Simulation summary

At the DFT-r2SCAN level, Nb2ZrRhS6 in P6322, #182 shows a volume per atom of 18.2 Å3/atom.

At the DFT-r2SCAN level, YGeH in Cmcm shows a volume per atom of 15.6 Å3/atom.

According to DFT-r2SCAN, GdCd4In in F-43m has a volume per atom of 24.1 Å3/atom.

At the r²SCAN+rVV10 level, 1T-tin diselenide in P-3m1, #164 shows a volume per atom of 26.4 Å3/atom. Measurements on SnSe2 (P-3m1) find a volume of 25.64 Å³/atom (diffraction).

According to DFT-r2SCAN, Mo in P63/mmc has a volume per atom of 16.0 Å3/atom. Experimentally, Mo (Im-3m) has a volume of 15.58 Å³/atom (diffraction).

At the DFT-PBE level, TcMoUSb in F-43m, #216 shows a volume per atom of 18.7 Å3/atom.

At the DFT-r2SCAN level, RbAu (rubidium auride) in I41/amd, #141 shows a volume per atom of 36.1 Å3/atom. In the lab, RbAu (Pm-3m) shows a volume of 34.41 Å³/atom (293 K, diffraction).

At the DFT-r2SCAN level, MnNa2P in P4/nmm, #129 shows a volume per atom of 22.9 Å3/atom.

According to DFT-r2SCAN, Tl2YSbS4 in P2/c has a volume per atom of 26.5 Å3/atom.

According to DFT-r2SCAN, Y2KPS2 in P-3m1, #164 has a volume per atom of 24.9 Å3/atom.

According to DFT-r2SCAN, MgK2Br4 in I4/mmm, #139 has a volume per atom of 32.5 Å3/atom.

According to DFT-PBE, ordered Mg0.25Zn0.75Se in I-42m, #121 has a volume per atom of 24.7 Å3/atom.

According to r²SCAN+rVV10, ordered Cs0.5Rb1.5S in Pmc21, #26 has a volume per atom of 35.2 Å3/atom.

At the DFT-r2SCAN level, Al16Rh7Li6 in Fm-3m, #225 shows a volume per atom of 15.4 Å3/atom.

According to DFT-PBEsol, roquesite (copper indium sulfide) has a volume per atom of 20.8 Å3/atom. Experiment gives it a volume of 21.20 Å³/atom (diffraction).

According to DFT-r2SCAN, InZr2Hf2 in I4/mmm, #139 has a volume per atom of 22.6 Å3/atom.

According to DFT-PBEsol, C15 Zn2Zr ([001] axis strained uniaxially by -3%) has a volume per atom of 15.9 Å3/atom. When unstrained Zn2Zr (Fd-3m) is measured, the volume is 16.86 Å³/atom (diffraction).

According to Buckingham (force field), anatase TiO2 in I41/amd has a volume per atom of 11.3 Å3/atom. Experimentally, it has a volume of 11.17 Å³/atom (diffraction).

According to r²SCAN+rVV10, TaLuC2 in P4/mmm, #123 has a volume per atom of 12.2 Å3/atom.

According to DFT-r2SCAN, Mn2Y2C3 in C2/m, #12 has a volume per atom of 13.4 Å3/atom.

According to DFT-PBEsol, Al2IrRh in P4/mmm, #123 has a volume per atom of 13.2 Å3/atom.

At the r²SCAN+U level, HfMnO3 in Pnma, #62 shows a volume per atom of 11.8 Å3/atom.

At the DFT-r2SCAN level, GaZnY in P-6m2, #187 shows a volume per atom of 19.9 Å3/atom.

At the PET-MAD-S 1.6 (machine-learned potential) level, cubic titanium carbide ([111] axis strained uniaxially by -1%) shows a volume per atom of 10.2 Å3/atom. Experiment gives unstrained TiC (Fm-3m) a volume of 10.13 Å³/atom (diffraction).

At the MACE-MPA-0 (machine-learned potential) level, FeAg in P4/mmm shows a volume per atom of 15.1 Å3/atom.

According to MS2, Cs2AgBiBr6 (cesium silver bismuth bromide) in Fm-3m, #225 (under 6 GPa pressure) has a volume per atom of 30.9 Å3/atom.

According to DFT (LDA), cristobalite-type boron arsenate in I-4, #82 has a volume per atom of 11.2 Å3/atom. In experiments on BAsO4 (I-4), the volume is 11.26 Å³/atom (diffraction).

According to r²SCAN+rVV10, Th3Si3Br2 in C2/m, #12 has a volume per atom of 25.1 Å3/atom.

According to DFT-PBE, zinc blende cadmium sulphide in F-43m, #216 has a volume per atom of 25.9 Å3/atom. In the lab, it shows a volume of 24.81 Å³/atom (diffraction).

According to DFT-PBE, ordered Zr0.5Ti0.5N in P4/mmm, #123 (superlattice with 1/1 periodicity) has a volume per atom of 11.0 Å3/atom.

At the DFT-PBEsol level, SiC in P3m1 (at 2.5 GPa) shows a volume per atom of 10.2 Å3/atom. Experiment gives SiC (R3m) at ambient pressure a volume of 10.36 Å³/atom (diffraction).

According to DFT-r2SCAN, ScYAs2 in P4/mmm, #123 has a volume per atom of 22.8 Å3/atom.